DFT results

* Ba2MgF6 (barium magnesium fluoride) (Fm-3m): r2SCAN0 calculated band gap 9.97 eV
* GdNi2B2C (I4/mmm): r2SCAN bulk modulus 190 GPa
* MgNiO3 (magnesium nickel oxide) (P6_322): r2SCAN+U density 4.40 g/cm³
* CsBiO2 (cesium bismuth oxide) (Pma2): r2SCAN electronic permittivity by r2SCAN 3.77
* fcc calcium (Fm-3m), +2% biaxial strain in the (111) plane, other dimensions held: r2SCAN resistivity times mean free path, ρλ (along c) 11.90 10⁻¹⁶ Ω m², energy relative to the unstrained cell 4.687 meV/atom, mean in-plane stress, positive in tension 0.850 GPa
* RbLu2F7 (Cmmm): r2SCAN electronic permittivity 2.16, lowest optical vibration at Γ 56 cm⁻¹, highest vibration at Γ, with the longitudinal shift 542 cm⁻¹
* WTiC (tungsten titanium carbide) (Pna2_1): PET-OMat-S (machine-learned potential) lowest optical phonon at the zone centre (negative if imaginary) 102.5 cm⁻¹
* c-boron arsenide, +1.5% biaxial strain in the (001) plane: PBEsol longitudinal speed of sound in a polycrystal 7.568 km/s, transverse speed of sound in a polycrystal 4.925 km/s, elastic Debye temperature 669.4 K [measured: unstrained BAs (F-43m): Debye temperature = 668 K (single crystal, calorimetric, low-temperature heat capacity)]
* face-centered cubic potassium metal: PET-MAD-S 1.6 (machine-learned potential) shear modulus (Hill average) 1.85 GPa, Young's modulus (Hill average) 4.66 GPa, elastic constant C11 4.46 GPa, elastic constant C12 2.53 GPa, elastic constant C44 2.86 GPa, Poisson's ratio (Hill average) 0.256 [measured: K (Im-3m): Young's modulus = 3.4 GPa; K (bcc, Im-3m): shear modulus = 1.3 GPa, Poisson's ratio = 0.35 (298 K, annealed)]
* beta-beryllia: derived from r2SCAN and from AFQMC on cohesion (with the RPA's size correction) cohesive energy by AFQMC per volume 0.869 eV/Å³
* SrNi3O6 (strontium nickel oxide) (P2/m): r2SCAN largest atomic moment 1.61 μB, magnetisation 0.00 T, lead of parallel spins over the best other order -7.4 meV per magnetic atom
* TlAcSe2 (thallium actinium selenide) (R-3m): HSE06 with spin-orbit coupling excess of the least direct gap over the band gap by HSE06 with spin-orbit coupling 0.00 eV, narrowing of HSE06's band gap by spin-orbit coupling 0.16 eV